Simulation summary

When CaMgTe2 [Pmmn] is calculated with HSE06 hybrid DFT, the calculated minimum direct band gap is 2.35 eV, the calculated band gap with SOC is 1.97 eV and the calculated minimum vertical band gap in the presence of SOC is 2.08 eV. We ran HSE06 hybrid DFT on PbGa$_{2}$Se$_{2}$S$_{2}$ [Cccm, #66] and found that its calculated minimum direct band gap is 3.10 eV, its calculated band gap with SOC is 2.45 eV and its calculated minimum vertical band gap in the presence of SOC is 2.45 eV. We ran DD-RSH-CAM with spin-orbit coupling on CsSnI3 [Pnma] (on the r2SCAN+rVV10 structure) (remark: it relaxed far from the starting structure) and found that its calculated minimum direct band gap is 0.97 eV. We ran r2SCANh on CuGaSi2AsP3 [P1] and found that its calculated minimum direct band gap is 1.56 eV, its calculated band gap with SOC is 1.51 eV, its ρ$_{calc}$ is 3.92 g cm⁻³ and its signed distance to the hull of all other phases (positive above) is 4 meV per atom. When 3C-aluminum nitride is calculated with HSE06 hybrid DFT, the calculated minimum direct band gap is 5.59 eV. Experimentally, AlN (F-43m) has a smallest direct gap of 5.93 eV (film, spectroscopic ellipsometry). When Rb$_{3}$BaMn$_{2}$F$_{9}$ [P-3m1, #164] is calculated with HSE06 hybrid DFT, the calculated minimum direct band gap is 4.75 eV. We ran HSE06 hybrid DFT on Bi$_{2}$WO$_{6}$ (bismuth tungstate) [C2/m, #12] and found that its calculated minimum direct band gap is 3.33 eV. When CePu$_{2}$O$_{6}$ [P-3m1, #164] is calculated with HSE06 hybrid DFT, the calculated minimum direct band gap is 2.49 eV. We ran r2SCAN+U on Rb2NpI2Br4 [I4/mmm] and found that its calculated minimum direct band gap is 1.93 eV and its calculated band gap with SOC is 1.71 eV. We ran HSE06 hybrid DFT on CsCrNpS4 [P-1] and found that its calculated minimum direct band gap is 1.19 eV. When RbSr$_{2}$SbO$_{5}$ [Immm, #71] is calculated with HSE06 hybrid DFT, the calculated minimum direct band gap is 4.33 eV, the calculated band gap with SOC is 4.25 eV and the calculated minimum vertical band gap in the presence of SOC is 4.33 eV. We ran HSE06 hybrid DFT on TiTe (titanium monotelluride) [Pnma, #62] and found that its calculated minimum direct band gap is 0.18 eV. We ran GW (G0W0@r2SCAN) on InSbS [Cm, #8] and found that its calculated minimum direct band gap is 1.54 eV, its quasi-particle pole strength at the valence band top is 0.76, its quasiparticle weight at the conduction band minimum is 0.78, its calculated band gap with SOC is 1.35 eV and its calculated minimum vertical band gap in the presence of SOC is 1.48 eV. We ran r2SCAN meta-GGA on CaCuAs [P6$_{3}$/mmc, #194] and found that its calculated minimum direct band gap is 0.90 eV. We ran HSE06 hybrid DFT on Cu2AuF8 [C2/m] and found that its calculated minimum direct band gap is 0.69 eV and its calculated band gap with SOC is 0.57 eV. When VO(AsO$_{4}$) (vanadyl arsenate) [Cc, #9] is calculated with HSE06 hybrid DFT, the calculated minimum direct band gap is 3.67 eV and the calculated band gap with SOC is 3.67 eV. When Tl$_{2}$ZnSiSe$_{4}$ [I-42m, #121] is calculated with HSE06 hybrid DFT, the calculated minimum direct band gap is 1.02 eV, the calculated band gap with SOC is 0.76 eV and the calculated minimum vertical band gap in the presence of SOC is 0.81 eV. When Rb$_{2}$NaCoF$_{6}$ [Immm, #71] is calculated with GW (G0W0@r2SCAN), the calculated minimum direct band gap is 4.22 eV, the calculated band gap with SOC is 4.21 eV, the quasi-particle pole strength at the valence band top is 0.70 and the quasiparticle weight at the conduction band minimum is 0.70. When PbTcBr$_{6}$ [C2/m, #12] is calculated with HSE06 hybrid DFT, the calculated minimum direct band gap is 2.37 eV. When C$_{13}$H$_{8}$BrNO$_{3}$S [P-1, #2] is calculated with HSE06 hybrid DFT, the calculated minimum direct band gap is 2.62 eV and the calculated band gap with SOC is 2.59 eV. When Yb$_{2}$Co$_{3}$O$_{8}$ [C2, #5] is calculated with HSE06 hybrid DFT, the calculated minimum direct band gap is 2.52 eV. We ran HSE06 hybrid DFT on CsSrCrF$_{6}$ [Imma, #74] and found that its calculated minimum direct band gap is 5.25 eV. When C$_{12}$H$_{28}$O$_{4}$P$_{2}$PtS$_{4}$ [P-1, #2] is calculated with r2SCAN+rVV10, the calculated minimum direct band gap is 2.82 eV and the calculated band gap with SOC is 2.63 eV. We ran r2SCAN+rVV10 on Sb2AsP [Cm] and found that its calculated minimum direct band gap is 0.42 eV and its calculated band gap with SOC is 0.17 eV. We ran HSE06 hybrid DFT on Ca$_{2}$ZnBiAs [P2$_{1}$/m, #11] and found that its calculated minimum direct band gap is 0.73 eV, its calculated band gap with SOC is 0.54 eV and its calculated minimum vertical band gap in the presence of SOC is 0.56 eV. We ran HSE06 hybrid DFT on K4IO5 [I4] and found that its calculated minimum direct band gap is 1.91 eV and its calculated band gap with SOC is 1.77 eV. When KReO$_{4}$ (potassium perrhenate) [I4$_{1}$/amd, #141] is calculated with HSE06 hybrid DFT, the calculated minimum direct band gap is 5.82 eV. When Zn3Mn3(AsO4)4 [P21/c] is calculated with r2SCAN+U, the calculated minimum direct band gap is 2.11 eV. When Na$_{5}$TbMo$_{4}$O$_{16}$ [I4$_{1}$/a, #88] is calculated with HSE06 hybrid DFT (remark: 4f levels left out), the calculated minimum direct band gap is 5.39 eV. We ran HSE06 hybrid DFT on ZrSnTe$_{4}$ [Cmc2$_{1}$, #36] and found that its calculated minimum direct band gap is 0.70 eV, its calculated band gap with SOC is 0.50 eV and its calculated minimum vertical band gap in the presence of SOC is 0.60 eV. We ran HSE06 hybrid DFT on pyrochlore Y$_{2}$Pt$_{2}$O$_{7}$ and found that its calculated minimum direct band gap is 3.65 eV, its ρ$_{calc}$ is 8.66 g cm⁻³ and its signed distance to the hull of all other phases (positive above) is -136 meV per atom. We ran HSE06 hybrid DFT on NaAmIrH$_{6}$ [F-43m, #216] and found that its calculated minimum direct band gap is 1.22 eV.